When Ru3Mo in P4/mmm (on the lattice of W3Mo) is calculated with GGA-PBE (remark: doubtful), the mean Fermi velocity is 2.703 10⁵ m/s. We ran r²SCAN on Na2Fe5O9 in P-3m1 and found that its density is 3.81 g/cm³, its energy above competing phases is 75 meV/atom, its cohesive energy is 4.81 eV/atom and its states at Fermi level is 0.24 per eV per atom. When tantalum(V) oxide (Ta₂O₅) in Pmm2 is calculated with GGA-PBEsol, the hole mass (harmonic mean over directions) is 1.839 m_e. When URuGe in Pnma is calculated with r²SCAN (remark: the crystal is unstable), the energy given off in reacting with ice is 3.40 eV per molecule. We ran r²SCAN on Ba₂HfSe₄ in I4/mmm and found that its density is 5.84 g/cm³ and its cohesive energy is 4.97 eV/atom. When Ca₂C₆P in P3̄m1 is calculated with r2SCAN+rVV10, the net magnetic moment is 0.00 μB per atom. When NaBeH₃ in C2/m is calculated with HSE, the net magnetic moment is 0.00 μB per atom. We ran rev-vdW-DF2 on SiF₃ in C2/m and found that its formation energy is -2.92 eV per atom. When boron nitride (BN) in F4̄3m (biaxial ε∥ = +3%, (110) plane) is calculated with GGA-PBE, the calculated smallest direct gap is 7.971 eV. When BN (hexagonal (layered), P63/mmc) is measured, the smallest direct gap is 6.42 eV (film, 300 K, photocurrent excitation spectroscopy). When Li₂BiSbS₄ in Cm is calculated with HSE, the volume is 21.9 Å³ per atom. We ran HSE on lanthanum lutetium oxide (LaLuO₃) in P3m1 and found that its calculated band gap is 5.66 eV. Experimentally, LaLuO3 (perovskite, Pnma) has an optical gap of 5.6 eV. When Rb13Fe4O17 in P-1 is calculated with r2SCAN+U, the largest atomic moment is 2.35 μB, the magnetisation is 0.19 T and the lead of parallel spins over the best other order is 1 meV per magnetic atom. When an atomically thin sheet of indium monotelluride (InTe) (two stacked monolayers, same orientation, tellurium over hollow sites) is calculated with DFT-LDA, the binding energy of the two layers is 0.225 J/m². We ran PBE+D3(BJ) on an atomically thin sheet of In₂SbBi in P4mm (1 monolayer) (remark: doubtful) and found that its cleavage energy is 0.98 J/m². We ran r²SCAN on PbLu₂F₈ in C2/m and found that its volume is 12.9 Å³ per atom. We ran r2SCAN+U on CuMnF₄ in P2₁/c and found that its density is 4.38 g/cm³ and its energy above competing phases is -3 meV/atom. We ran PET-OMAD-S (machine-learned potential) on Ga₃AlAs₄ in P4̄m2 and found that its bulk modulus is 64 GPa. We ran GGA-PBEsol on KInSe₂ in I4/mcm and found that its formation energy is -0.88 eV per atom. When Ge5P4 in C2/m is calculated with r²SCAN, the net magnetic moment is 0.00 μB per atom. When LiNi₂NbO₆ in R3 is calculated with r²SCAN, the net magnetic moment is 0.20 μB per atom. When RbNa₂AlH₆ in R3 is calculated with GGA-PBEsol, the formation energy is -0.21 eV per atom. We ran r²SCAN on SrCa(TeO₃)₂ in P2₁/m and found that its density is 4.90 g/cm³, its energy above competing phases is 34 meV/atom and its cohesive energy is 4.63 eV/atom. When La₃Mg in Pm3̄m is calculated with r²SCAN, the density is 5.40 g/cm³, the energy above competing phases is 25 meV/atom and the states at Fermi level is 1.20 per eV per atom. We ran r2SCAN+rVV10 on Li3Ni2Mn3O8 in R-3 and found that its largest atomic moment is 3.25 μB, its magnetisation is 0.33 T and its lead of parallel spins over the best other order is -93.9 meV per magnetic atom.